CaIrPd (Imma) was studied in r2SCAN, where its mean Bader basin volume (Ca) equals 12.8 Å³, its mean Bader basin volume (Ir) equals 22.3 Å³ and its mean Bader basin volume (Pd) equals 19.6 Å³.
Within r2SCAN+rVV10 with HSE06 band edges, chalcopyrite silver indium telluride (001) with an orthorhombic Si2CN4(100) overlayer is found to have a valence offset (film less substrate) of -2.08 eV and a conduction offset (film less substrate) of 2.90 eV.
Experiment gives O2 Ti1 (rutile, P42/mnm) a highest zone-centre phonon of 826 cm⁻¹ (Raman). monoclinic O2 Ti1 (C2/m, monoclinic) was studied in PET-OMat-S (machine-learned potential) (remark: without LO-TO splitting), where its highest zone-center phonon frequency equals 767 cm⁻¹.
Within r2SCAN, orthorhombic B2 Co1 Cr2 (Cmmm, orthorhombic) is found to have a states at the Fermi level per eV per atom of its element (Cr 3d) of 0.79, a states at the Fermi level per eV per atom of its element (Co 3d) of 0.43 and a states at the Fermi level per eV per atom of its element (B 2p) of 0.053.
tetragonal Ag1 In4 La5 (P4/mmm, tetragonal) was studied in r2SCAN, where its electrons per atom (filled shells, La 5d) equals 2.2, its band centre from the Fermi level (filled shells, La 5d) equals -1.69 eV, its electrons per atom (filled shells, La 4f) equals 0.1, its band centre from the Fermi level (filled shells, La 4f) equals -1.03 eV, its electrons per atom (filled shells, Ag 4d) equals 9.7 and its band centre from the Fermi level (filled shells, Ag 4d) equals -5.00 eV.
A Cs_K center in monoclinic F2 K2 O5 P2 (C2/c, monoclinic) (1 in every 8 substituted) was studied in SCAN+rVV10 (remark: doubtful: it includes the strain energy of another functional's geometry), where its substitution energy equals 0.3 eV.
Within HSE06, the (001) surface of PrZnSbO (P4/nmm) (ending in half a plane of Zn over Sb, from the bulk band edges) (remark: 4f levels left out) is found to have a surface ionization energy of 4.7 eV.
Within r2SCAN, tetragonal Ag1 La2 Pt4 Zn3 (P-4m2, tetragonal) is found to have a mean interband ε2 from 800 to 2500 nm of 41.
Within PBE0, Sc4In2O9 (P-3c1) is found to have a volume of 12 Å³ per atom.
Within r2SCAN, Ag(111) contact on Si(111) with interfacial Si replaced by Ga (incorporated dose: 1.95x10^14 at/cm2) (remark: another sort of site lies lower; an idealized interface; this method failed its lab check) is found to have an electron barrier of 0.59 eV and a hole barrier of 0.19 eV.
Within r2SCAN, rhombohedral Mg4 Se3 Te1 (R3m, rhombohedral) is found to have a net magnetic moment of 0.0 μB per atom.
Within r2SCAN, V4Au (I4/m) (on the lattice of Ta4Au) is found to have a lowest optical phonon at the zone centre (negative if imaginary) of 70.49 cm⁻¹.
A Zn_Si center in a-SiO (atomic ratio Si:O = 33.3:66.7) (average over sites) was studied in r2SCAN (remark: the same calculation in HSE06 failed its lab check; a learned potential made the glass), where its transition level above valence band (0/-1) equals 2.06 eV and its transition level above valence band (-1/-2) equals 3.19 eV.
Within r2SCAN, monoclinic Au2 Cd1 F12 (C2/c, monoclinic) is found to have a mean Bader basin volume (Cd) of 14.3 Å³, a mean Bader basin volume (Au) of 11.3 Å³ and a mean Bader basin volume (F) of 14.9 Å³.
Within r2SCAN, Heusler Co2MnGa (Fm-3m, cubic) is found to have a bulk modulus of 194 GPa.
Electrons in the conduction band of orthorhombic Ba2 Mg1 P2 (Cmc21, orthorhombic) was studied in HSE06+SOC, where its Seebeck coefficient at 900 K (doping 1e+18 per cm³) equals -573 μV/K, its Seebeck coefficient at 900 K (doping 1e+19 per cm³) equals -376 μV/K, its Seebeck coefficient at 900 K (doping 1e+20 per cm³) equals -197 μV/K and its Seebeck coefficient at 900 K (doping 1e+21 per cm³) equals -94 μV/K.
monoclinic Hf1 N4 Ti1 Zn2 (Pc, monoclinic) was studied in r2SCAN, where its density equals 7.54 g/cm³, its energy above competing phases equals 29 meV/atom and its cohesive energy equals 5.23 eV/atom.
orthorhombic La3 Pt4 Sb4 (Immm, orthorhombic) was studied in r2SCAN, where its reflectance (450 nm) equals 42 %, its reflectance (550 nm) equals 43 %, its reflectance (633 nm) equals 46 % and its reflectance (650 nm) equals 46 %.
the a-Al2O3/crystalline W3Al interface, with 7 interfacial O atoms per nm² was studied in r2SCAN (remark: a learned potential made the glass; this method failed its lab check), where its effective work function equals 4.272 eV.
rhombohedral Ni3 Se4 (R-3m, rhombohedral) was studied in PBEsol+DMFT, where its largest lasting moment of a d shell in the paramagnet equals 0.069 μB, its largest instantaneous moment of a d shell equals 1.085 μB and its mass enhancement of the quasiparticles equals 1.231.
monoclinic Al1 F5 Mn1 (C2/c, monoclinic) was studied in r2SCAN+U, where its mean Bader basin volume (Mn) equals 10.1 Å³, its mean Bader basin volume (Al) equals 3.0 Å³ and its mean Bader basin volume (F) equals 14.2 Å³.
A Sb_Sn center in tetragonal As4 Cd2 Si1 Sn1 (I-4, tetragonal) (in the growth limit that most favours this defect) was studied in r2SCAN+rVV10 with HSE06 band edges, where its formation energy with Fermi level in mid gap equals 0.49 eV.
Within r2SCAN, cubic Nb6 Sn1 W1 (Pm-3, cubic) is found to have an elastic constant (C11) of 336 GPa, an elastic constant (C12) of 116 GPa and an elastic constant (C44) of 68.5 GPa.
orthorhombic Rh5 V3 (Amm2, orthorhombic) was studied in r2SCAN, where its net magnetic moment equals 0.0 μB per atom.